Calculated properties

tetragonal CaIrSn in P4/nmm / GGA-PBEsol / frequency of the lowest Γ-point optical mode (negative values denote imaginary frequencies) 84.95 cm-1
amorphous TiO2, Ba on Ti's site / HSE (remark: this method failed its lab check; a learned potential made the glass) / σ of ε(0/-1) − E_VBM over sites 0.17 eV / σ of ε(-1/-2) − E_VBM over sites 0.19 eV / σ of ε(0/-2) − E_VBM over sites 0.12 eV
orthorhombic Sr₂ZnSnS₅ in Cmc2₁ / r²SCAN / powder d_eff 9.69 pm/V / largest nonlinear optical coefficient d with fundamental and second harmonic polarised in the same direction 15.5 pm/V / Miller coefficient 0.083 pm/V
monoclinic Pd₃Cu₇ in C2/m, -2.4% uniaxial strain along [001] / GGA-PBEsol / cell volume per atom 12.3 Å3/atom
CaSn2Bi in P4/mmm / r2SCAN+rVV10 / elastic shear modulus 15.2 GPa / elastic modulus (E) 41.3 GPa / Poisson's coefficient ν 0.36 / density 7.29 g cm⁻³ / bulk modulus −V(∂P/∂V) 49.6 GPa / universal elastic anisotropy (A_U) 0.81
monoclinic TlCu₃S₂ in C2/m / r²SCAN / density 7.07 g cm⁻³ / decomposition energy ΔE_d (compound minus competing phases) 9 meV atom⁻¹ / atomization energy per atom 3.57 eV atom⁻¹
orthorhombic Tm₂Co₂Al in Immm / r²SCAN / 11 component of the elastic stiffness tensor in Voigt notation 149 GPa / 12 component of the elastic stiffness tensor in Voigt notation 75.8 GPa / 13 component of the elastic stiffness tensor in Voigt notation 80.2 GPa / 22 component of the elastic stiffness tensor in Voigt notation 179 GPa / 23 component of the elastic stiffness tensor in Voigt notation 51.8 GPa / 33 component of the elastic stiffness tensor in Voigt notation 113 GPa
Mn2O(PO4) in P-1 / r2SCAN+U / E(VB) − E(VB−1) in the spin channel of the valence-band maximum 0.17 eV
tetragonal Hf₂SiGeO₈ in I-4m2 / GGA-PBEsol / calculated E_g^dir 4.802 eV
monoclinic Co₂CuSn₄ in C2/m / r²SCAN / formation enthalpy 0.32 eV atom⁻¹
La2GeCl2 in P-3m1 / AMSET without the carriers' screening of phonons (r2SCAN's bands fitted to HSE06's, with spin-orbit coupling) / relative contribution of polar optical phonons to hole scattering in the pure crystal at 900 K 93 % / AMSET peak σS² along the most favorable axis divided by σS² along the least favorable axis at equal p-type doping and 900 K 39.0 / p-type PF_max (AMSET, best axis, 900 K) 16.1 μW/(cm K²) / electrical conductivity σ computed with AMSET for 10¹⁹ cm⁻³ hole doping at 900 K 4 S/cm / AMSET-calculated mobility at 900 K for a hole concentration of 10¹⁹ cm⁻³ 2 cm²/(V s)
rhombohedral Ca₃BiP in R-3c / r2SCAN+rVV10 / mean Bader effective charge Q_B of Ca 1.41 e / mean Bader effective charge Q_B of Bi -2.05 e / mean Bader effective charge Q_B of P -2.17 e
cubic MnNi₇ in Fm-3m, -1.5% biaxial strain in the (001) plane / HSE (remark: doubtful: the cells may be in different spin or electronic states, so their differences needn't come from the stated change) / frequency of the lowest Γ-point optical mode (negative values denote imaginary frequencies) 131.5 cm-1
ullmannite-type IrSbSe, conduction-band electrons / HSE06 + SOC / max. power factor/τ (T = 300 K) 23 ×10¹⁰ W/(m K² s) / max. power factor/τ (T = 600 K) 60 ×10¹⁰ W/(m K² s) / max. power factor/τ (T = 900 K) 85 ×10¹⁰ W/(m K² s)
monoclinic C₁₂H₁₄CoF₂N₂O₈ in C2/m / r2SCAN+rVV10 / bulk modulus 23 GPa
Zr6RhAu in Pm-3 / r²SCAN / absorption cross section per unit volume of a small sphere in water from 400 to 700 nm 15 μm²/μm³ / absorption cross section per unit volume of a small sphere in water from 700 to 1350 nm 3.5 μm²/μm³
orthorhombic Cu₂ZnTiSe₄ in Pmn2₁, (110) surface plane / r²SCAN / surface formation energy 0.26 J m⁻²
delafossite CuTaN2 in R-3m / HSE / ε_∞ 10.1 / optical index n 3.17 / birefringence Δn 0.452 / reflectance R (hν < E_g) 0.271 / electronic polarizability 8.87 Å³ per formula unit
triclinic MgP₄O₆Cl₁₀ in P-1 / r2SCAN+rVV10 / 45 component of the elastic stiffness tensor in Voigt notation 0.4 GPa / 46 component of the elastic stiffness tensor in Voigt notation -0.4 GPa / 56 component of the elastic stiffness tensor in Voigt notation 0.8 GPa
Ni2PdGe2 in Pm / r²SCAN / resistivity × MFP, worst axis 18.9 ×10⁻¹⁶ Ω m²
L12 MnPt3 in Pm-3m, -0.8% biaxial strain in the (110) plane / GGA-PBEsol / total magnetic moment per atom 1.04 Bohr magnetons per atom [measured: unstrained MnPt3 (Pm-3m): saturation moment per atom 1.01 μB]
orthorhombic CsYCdSe₃ in Cmcm, substitutional Co on the Y site (Co_Y) / DD-RSH-CAM / (2+/0) charge transition level above the VBM 0.47 eV / (2+/0) charge transition level below the CBM 3.31 eV / (0/1-) charge transition level above the VBM 0.72 eV / (0/1-) charge transition level below the CBM 3.05 eV
NiAl8 in I4/mmm / r²SCAN / R(450 nm) 75 % / R(550 nm) 76 % / R(633 nm) 79 % / R(650 nm) 80 %
Sr4GeS5 in I4, at 2 GPa / GGA-PBEsol / cell volume per atom 24.7 Å3/atom